First-principles data

Compound, Symmetry, Functional, Result, experiment
PtCuAl, Fdd2, DFT (r2SCAN), E above hull 75 meV/atom; cohesive energy Ec 5.05 eV/atom; density of states at the Fermi level 0.20 per eV per atom; bare Sommerfeld coefficient 1.41 mJ/(mol K²); volumetric mass density 11.7 g/cm^3; heat of formation with spin-orbit effects included -0.645 eV/atom, -
Nb2Se3, P21/m, r2SCAN+rVV10, E above hull 81 meV/atom; cohesive energy Ec 5.29 eV/atom; density of states at the Fermi level 0.35 per eV per atom; bare Sommerfeld coefficient 4.15 mJ/(mol K²); volumetric mass density 6.39 g/cm^3, "Sommerfeld coefficient 9.95 mJ/(mol K²) (by relaxation calorimetry, on a flux-grown single crystal), density 7.012 g/cm³ (Mo2S3 type, X-ray density, X-ray diffraction)"
Pd8Bi4S, Pmm2, DFT (r2SCAN), E above hull 105 meV/atom; cohesive energy Ec 3.65 eV/atom; density of states at the Fermi level 0.50 per eV per atom; bare Sommerfeld coefficient 15.2 mJ/(mol K²); volumetric mass density 11.55 g/cm^3; heat of formation with spin-orbit effects included -0.148 eV/atom, -
ThRuH3, Cmcm, DFT (r2SCAN), E above hull 0.0 meV/atom; cohesive energy Ec 4.38 eV/atom; density of states at the Fermi level 0.14 per eV per atom; bare Sommerfeld coefficient 1.65 mJ/(mol K²); volumetric mass density 10.03 g/cm^3; heat of formation with spin-orbit effects included -0.534 eV/atom, -
ScRu2P2, I4/mmm, DFT (r2SCAN), E above hull 0.0 meV/atom; cohesive energy Ec 5.72 eV/atom; density of states at the Fermi level 0.36 per eV per atom; bare Sommerfeld coefficient 4.25 mJ/(mol K²); volumetric mass density 6.99 g/cm^3, -
Ba5MgZn4, P4/mmm, DFT (r2SCAN), E above hull 34 meV/atom; cohesive energy Ec 1.91 eV/atom; density of states at the Fermi level 0.73 per eV per atom; bare Sommerfeld coefficient 17.3 mJ/(mol K²); volumetric mass density 4.56 g/cm^3, -
CrMnIrGa, F-43m, DFT (r2SCAN), E above hull 0.0 meV/atom; cohesive energy Ec 4.59 eV/atom; density of states at the Fermi level 0.40 per eV per atom; bare Sommerfeld coefficient 3.76 mJ/(mol K²); volumetric mass density 11.1 g/cm^3; heat of formation with spin-orbit effects included -0.415 eV/atom, -
HfFe4As2, P42/mnm, DFT (r2SCAN), E above hull 91 meV/atom; cohesive energy Ec 4.67 eV/atom; density of states at the Fermi level 0.59 per eV per atom; bare Sommerfeld coefficient 9.66 mJ/(mol K²); volumetric mass density 9.42 g/cm^3; heat of formation with spin-orbit effects included -0.277 eV/atom, -
Pd2Pt9Zn, P4/mmm, DFT (r2SCAN), E above hull 0.0 meV/atom; cohesive energy Ec 5.22 eV/atom; density of states at the Fermi level 1.31 per eV per atom; bare Sommerfeld coefficient 37.1 mJ/(mol K²); volumetric mass density 18.74 g/cm^3; heat of formation with spin-orbit effects included -0.147 eV/atom, -
Sc2CuAgSn2, P3m1, DFT (r2SCAN), E above hull 23 meV/atom; cohesive energy Ec 4.09 eV/atom; density of states at the Fermi level 0.16 per eV per atom; bare Sommerfeld coefficient 2.22 mJ/(mol K²); volumetric mass density 6.79 g/cm^3; heat of formation with spin-orbit effects included -0.532 eV/atom, -
Co2N (dicobalt nitride), Pnnm, DFT (r2SCAN), E above hull 197 meV/atom; cohesive energy Ec 4.56 eV/atom; density of states at the Fermi level 0.30 per eV per atom; bare Sommerfeld coefficient 2.10 mJ/(mol K²); volumetric mass density 7.97 g/cm^3, density 7.66 g/cm³ (X-ray density)
BaMn4Se8, R-3m, r2SCAN+rVV10, E above hull 74 meV/atom; cohesive energy Ec 3.82 eV/atom; density of states at the Fermi level 0.63 per eV per atom; bare Sommerfeld coefficient 19.2 mJ/(mol K²); volumetric mass density 4.62 g/cm^3, -